r²SCAN gives GdPd2Si2 (space group No. 139) a colour parameter L* of 77, a b* coordinate in CIELAB colour space of 14 and a CIE 1976 a,b chroma of 14. r²SCAN predicts that Nb3Au2 (space group I4/mmm) has a mean net atomic charge of Nb from Bader analysis of 0.54 e and a mean net atomic charge of Au from Bader analysis of -0.80 e. r²SCAN predicts that a (100)-oriented surface of Hf2Ti2N3 (space group No. 12) (outermost layer Hf, subsurface Ti and, on the other side, outermost layer N, subsurface Hf) has an average surface energy of 2.80 J m⁻² and a half the trace of the mean surface stress tensor (tensile positive) of 0.1 N/m. r²SCAN gives CaAl2As2O7 (space group No. 155) a one-dimensional root-mean-square displacement of oxygen at 0 K of 6.1 pm, a one-dimensional root-mean-square displacement of oxygen at 300 K of 11.0 pm, a one-dimensional root-mean-square displacement of aluminum at 0 K of 4.6 pm, a one-dimensional root-mean-square displacement of aluminum at 300 K of 8.9 pm, a one-dimensional root-mean-square displacement of calcium at 0 K of 5.1 pm and a one-dimensional root-mean-square displacement of calcium at 300 K of 9.8 pm. r²SCAN gives CeCoIn5 (space group P4/mmm) a shear modulus G of 41 GPa and a Young's modulus E of 101 GPa. r²SCAN+rVV10 gives La6SbAs2P3 (space group No. 12) an elastic stiffness constant C44 of 67.9 GPa, an elastic stiffness constant C55 of 37.3 GPa, an elastic stiffness constant C66 of 33.7 GPa, an elastic stiffness constant C15 of 15.5 GPa, an elastic stiffness constant C25 of -8.3 GPa and an elastic stiffness constant C35 of -7.4 GPa. r²SCAN+rVV10 gives GeAsSe (space group No. 12) a mean atomic volume of 25 Å³ per atom. As measured, GeAsSe (Pnna) has a volume of 24.94 Å³/atom (diffraction). r²SCAN+rVV10 gives cubic SrS(100)/trigonal CaMg2N2(0001) a separation work of 0.536 J m⁻², a shortest interatomic distance across the interface of 2.67 Å and an interface dipole (ID) of -0.194 eV. r²SCAN, at 300 K with vibrations gives Co20Al3B6 (space group Fm-3m) a r2SCAN volume at 300 K including vibrational effects of 9.84 Å³ per atom. r²SCAN with HSE06 band edges predicts that Er on Y's site in cubic Y2O3 (space group Ia-3) (site 24d at 0.28 0 0.25, in the growth that favours it most) (remark: further charges may be stable) has a formation energy at the VBM for charge state 0 of 0.09 eV. r²SCAN gives Ag6ZnAl3 (space group No. 11) a mean atomic volume of 16 Å³ per atom. r²SCAN predicts that KZn4(PO4)3 (space group Pccn) has a CBM effective mass of 0.50 m0. r²SCAN gives HfTiTa2B4 (space group No. 25) an incompressibility of 248 GPa. r²SCAN predicts that Pd2Pt3Cu (space group P-3m1) has a magnitude of the Pd spin magnetic moment with spin-orbit coupling of 0.00 μ_B, a magnitude of the Pt spin magnetic moment with spin-orbit coupling of 0.00 μ_B and a total spin moment M_spin with spin–orbit coupling (SOC) of 0.00 μB per formula unit. HSE06 with spin–orbit coupling predicts that holes in beta-BaZn2As2 (space group No. 139) has a (S²σ/τ)_max at T = 300 K subject to abs(S) ≥ 100 μV/K of 2.8 ×10¹⁰ W/(m K² s) and a (S²σ/τ)_max at T = 600 K subject to abs(S) ≥ 100 μV/K of 9.2 ×10¹⁰ W/(m K² s). HSE predicts that SrAlO(BO3) (space group No. 56) has a calculated smallest direct gap of 6.49 eV and a calculated fundamental gap including spin–orbit effects of 6.49 eV. r²SCAN+rVV10 gives melt-quenched amorphous Ti-Bi-O (cation ratio Ti:Bi = 80:20) (remark: a learned potential made the glass) a high-frequency dielectric constant of 5.64 and a static relative permittivity of 34.8. r²SCAN predicts that Zr2Ir3Ge (space group No. 166) has an interband contribution to ε_2 at 0.5 eV of 56, an interband contribution to ε_2 at 0.75 eV of 46, an interband contribution to ε_2 at 1 eV of 41, an interband contribution to ε_2 at 1.25 eV of 34, an interband contribution to ε_2 at 1.5 eV of 29 and an interband contribution to ε_2 at 2 eV of 21. GGA-PBEsol predicts that 9R-barium ruthenate (space group No. 166) has a calculated band gap of 0.0 eV. r²SCAN+U gives Na2PbNiO4 (space group Pbcm) an incompressibility of 104 GPa. r²SCAN+rVV10 predicts that CdBr2 (cadmium(II) bromide) (space group No. 166) has a lattice strain on going from bulk to free-standing monolayer of 0.0 %, a bulk interlayer spacing of 6.28 Å and a distance of closest approach between atoms of different layers of 3.90 Å. r²SCAN gives RbInCr2O8 (space group No. 12) a calculated band gap of 2.8 eV. r²SCAN gives interstitial hydrogen paired with a carbon-for-oxygen substitution in monoclinic gallium(III) oxide a charge-state transition level (3+/1+) referenced to the VBM of 1.37 eV and a charge-state transition level (1+/1−) referenced to the VBM of 1.68 eV. HSE06 with spin–orbit coupling gives electrons in Sn4GeTe5 (space group No. 79) a Seebeck coefficient at 600 K and a carrier concentration of 1e+18 cm⁻³ of -145 μV/K, a Seebeck coefficient at 600 K and a carrier concentration of 1e+19 cm⁻³ of -310 μV/K, a Seebeck coefficient at 600 K and a carrier concentration of 1e+20 cm⁻³ of -171 μV/K and a Seebeck coefficient at 600 K and a carrier concentration of 1e+21 cm⁻³ of -93 μV/K. r²SCAN predicts that HfNbGa6 (space group P4/mmm) has a calculated fundamental gap including spin–orbit effects of 0.00 eV. r²SCAN gives SrSnTeO6 (space group No. 149) a u_rms of Sr along c at 298 K of 0.077 Å, an rms displacement of Sr perpendicular to c at 298 K of 0.092 Å, a u_rms of Sn along c at 298 K of 0.085 Å, an rms displacement of Sn perpendicular to c at 298 K of 0.063 Å, a u_rms of Te along c at 298 K of 0.078 Å and an rms displacement of Te perpendicular to c at 298 K of 0.061 Å. GLLB-SC predicts that MgCdS2 (space group No. 115) has a CBM effective mass of 0.27 m0. r²SCAN predicts that Ba2CaReO6 (space group No. 2) has a net magnetization of 0.0 μ_B/atom. r²SCAN gives FePd2Au (space group No. 123) a net magnetization of 1.0 μ_B/atom. r²SCAN predicts that Sr2AgRuO6 (space group No. 146) has an average on-site force constant of Ag of 164 N/m, an average on-site force constant of Sr of 98 N/m, an average on-site force constant of Ru of 432 N/m and an average on-site force constant of O of 138 N/m. GGA-PBEsol predicts that Be4Zn2S3Se3 (space group No. 156) has a mean atomic volume of 17 Å³ per atom. r²SCAN+rVV10 gives a niobium-for-vanadium substitution in Y2VO5 (space group No. 15) (site fraction 1/4) a substitution energy of 0.3 eV.